According to DFT-r2SCAN, Y2RhAl3 (R-3m) has a principal component of the electric field gradient at the yttrium site of 3.63 ×10²¹ V/m², an asymmetry parameter of the electric field gradient at Y of 0.00, a principal component of the electric field gradient at the rhodium site of 2.47 ×10²¹ V/m², an asymmetry parameter of the electric field gradient at Rh of 0.00, a principal component of the electric field gradient at the aluminum site of -1.28 ×10²¹ V/m² and an asymmetry parameter of the electric field gradient at Al of 0.90. At the r²SCAN+rVV10 level, P63/mmc Zr(10-10) on Pna21 CdP2(100) (remark: this method failed a lab check: work of separation) shows an interface separation energy of 2.66 J/m2. At the r²SCAN+U level, SrLaFeMoO6 (P21) shows a K0 of 173 GPa. According to DFT-r2SCAN, Ge(111) with a LaS overlayer has an interfacial energy γ of 0.49 J/m2. At the DFT-HSE06 level, Pt incorporated on the Ag sublattice (PtAg) in Au2AgSn (P4/mmm) (substituted fraction x = 1/8) shows an average DOS within approximately ±0.4 eV of the Fermi level of 0.260 states/eV per atom. According to r²SCAN with spin–orbit coupling, KTl2VO4 (Pmn21) has a valence-band spin splitting Δv of 0.00 meV and a CB spin splitting of 0.00 meV. According to DFT-r2SCAN, La2CuAg (Pmc21) has a bare intraband plasma frequency ħω_p of 2.36 eV, an unscreened plasma energy (minimum over polarisation directions) of 2.05 eV, a lowest plasmon excitation energy of 10.92 eV, a plasmonic figure of merit −ε′/ε″ at 633 nm of 0.69, a solar absorptivity of the opaque material of 37 % and a visible transmittance T_vis at a film thickness of 10 nm of 36 %. According to DFT-r2SCAN, NaYCu2Sb2 (P-3m1) has a spectral width of the hyperbolic regime of 0.34 eV and a ⟨ε2^inter⟩ (800–2500 nm) of 4.3. At the derived from HSE06, and from the study of self-trapping (r²SCAN, with the carrier's self-interaction removed), with any spin-orbit correction level, Li2Ba(O2)2 (C2/c) shows a computed band gap (including any spin-orbit correction) minus the self-trapped hole level depth of 2.05 eV. At the DFT-HSE06 level, ordered CdSe0.5S0.5 (R3m) (temperature: 300) shows a phonon thermal conductivity in the direction of highest conductivity at 300 K from HSE06 Boltzmann transport calculations of 10.59 W/mK, a directionally averaged lattice thermal conductivity κL of the isotopically pure crystal at 300 K from the HSE06 phonon BTE of 10.82 W/mK, a relative contribution of four-phonon processes to the scattering of heat-carrying modes at 300 K, from the Boltzmann transport equation with HSE06 of 33.3 %, a phonon mean free path at 50% cumulative lattice thermal conductivity at 300 K (BTE, HSE06) of 282.3 nm, a lattice thermal conductivity κa at 300 K (Boltzmann transport, HSE06 hybrid functional) of 10.51 W/mK and a κph,b (300 K, HSE06 BTE) of 10.51 W/mK. According to r²SCAN with HSE06 band edges, O incorporated on the N sublattice (ON) in Ba(N3)2 (P21/m) (atomic position 2e: 0.78, 0.25, 0.58) (remark: further charges may be stable) has a no-phonon line energy for hole trapping by the defect in charge state -1 of 2.77 eV, a ⟨ħω⟩ (h⁺ capture, initial q = -1) of 56 meV and a photoluminescence linewidth at 300 K for recombination of a valence-band hole with the defect in charge state -1 of 0.75 eV. According to HSE06 with spin–orbit coupling, holes in Ge4SiS6 (Cc) has a S at carrier concentration 1e+18 cm⁻³ and T = 900 K of 715 μV K⁻¹, a S at carrier concentration 1e+19 cm⁻³ and T = 900 K of 516 μV K⁻¹, a S at carrier concentration 1e+20 cm⁻³ and T = 900 K of 319 μV K⁻¹ and a S at carrier concentration 1e+21 cm⁻³ and T = 900 K of 133 μV K⁻¹. According to DFT-r2SCAN, CaEuAuAs (F-43m) has a local magnetic moment on Eu of 6.84 μ_B and a local magnetic moment on As of -0.07 μ_B. At the v2-sregTM level, a (100) film of LaBi3 (about 9 Å thick ({110} on the underlying tetragonal axes), with Pb for the outermost Bi) shows a computed energy band gap of 0.00 eV. At the r²SCAN+rVV10 level, the (001) surface of La5Si2P2 (Cmce) (ending in 2 La over Si) shows an outward relaxation of surface La atoms relative to the slab center of -0.21 Å. Measurements on unstrained Ta2O5 (Amm2) find a band gap of 4.0 eV (powder, diffuse reflectance). According to DFT-HSE06, Ta2O5 (Cmmm) (under biaxial strain of +2% in the (001) plane, other dimensions fixed) has a computed direct band gap of 4.206 eV. At the RPBE level, the Mn9Ge (100) surface (P4/m) (slab: large) (remark: relaxed again to a volume 10% smaller than its try's) shows a ΔE_H (RPBE) of -0.47 eV, a ΔE_N (RPBE) of -1.57 eV and a ΔE_H* − ΔE_N* (RPBE) of 1.09 eV. According to DFT-r2SCAN, Rb2KTlF6 (P21/c) has a principal component of the electric field gradient at the rubidium site of -2.36 ×10²¹ V/m², an asymmetry parameter of the electric field gradient at Rb of 0.08, an absolute value of the nuclear quadrupole coupling constant of rubidium of 7.63 MHz, a highest NQR transition frequency for Rb of 3.82 MHz, a principal component of the electric field gradient at the potassium site of -0.41 ×10²¹ V/m² and an asymmetry parameter of the electric field gradient at K of 0.74. At the DFT-r2SCAN level, the MgZr2Ag (101) surface (P4mm) (half a plane of Zr termination above Ag) shows an electron work function of 3.67 eV. According to DFT-PBEsol, ordered In0.25Al0.75As (P-43m) (-1.6% [001] uniaxial strain) has an E_strain of 1.225 meV/atom and a longitudinal stress in uniaxial tension (+) or compression (−) of -0.989 GPa. According to DFT-r2SCAN, Ba2Au3In4Sb (P-4m2) has a perceptual lightness L* of 79, a CIELAB a* of 3, a b* (CIELAB color) of 0.00 and a CIELAB chroma C* of 3. At the DFT-HSE06 level, Cu in an interstitial position next to Ga incorporated on the Si sublattice (Cu_i–Ga_Si) in α-quartz SiO2 (remark: the host may rearrange around Ga_Si–Cu_i(-2)) shows a metastable trap level Et − Ev (-1/-2) of 5.90 eV and a metastable trap depth Ec − Et (-1/-2) of 1.88 eV. According to r²SCAN+rVV10, rhombohedral RbTmO2(10-14) covered by β-BaCu4S3(010) has an interface separation energy of 0.75 J/m2, a shortest interatomic distance across the interface of 2.47 Å and an interfacial dipole shift of 0.24 eV. At the r²SCAN+rVV10 level, trigonal Sm2O2S(0001) covered by cubic ScPt(111) shows a shortest interatomic distance across the interface of 2.04 Å and an interfacial dipole shift of 1.52 eV. At the r²SCAN+rVV10 level, Ba3CaTe4 (Cmmm) shows a b-axis electron effective mass of 0.37 m_e, an electron effective mass along the a axis of 0.44 m_e and an electron m* (∥ c) of 0.44 m_e. According to r²SCAN+SOC, MoSi2 (P4/mmm) (using the MoAl2 cell parameters) has an average DOS within approximately ±0.2 eV of the Fermi level of 0.585 states/eV per atom. According to r²SCAN with HSE06 band edges, an O-site vacancy (VO) in YScO3 (P63cm) (multiplicity 6, Wyckoff letter c, fractional position 0.36, 0, 0.44) (remark: further charges may be stable) has a trap level Et − Ev (+2/+1) of 3.33 eV, a trap depth Ec − Et (+2/+1) of 1.54 eV, a trap level Et − Ev (+1/0) of 4.32 eV and a donor ionization energy (+1/0) of 0.56 eV. According to DFT-HSE06, TiMo2TaSi4 (Pmm2) (+3% uniaxial strain along [010]) has an atomic volume of 14.8 Å3/atom. At the DFT-r2SCAN level, Ti28N33 (Fmmm) shows a G of 171 GPa and a modulus of elasticity of 419 GPa. At the DFT-r2SCAN level, HfZrFe (C2/m) shows a paramagnetic Curie–Weiss temperature of 317 K. According to HSE06 with spin–orbit coupling, BaSr3Bi4O12 (P1) has an intrinsic thermopower at 600 K of -320 μV K⁻¹ and an intrinsic thermopower at 900 K of -217 μV K⁻¹. According to r²SCAN+rVV10, C14H8Cu2N14 (P21/c) has an average electron effective mass of 30.00 m_e.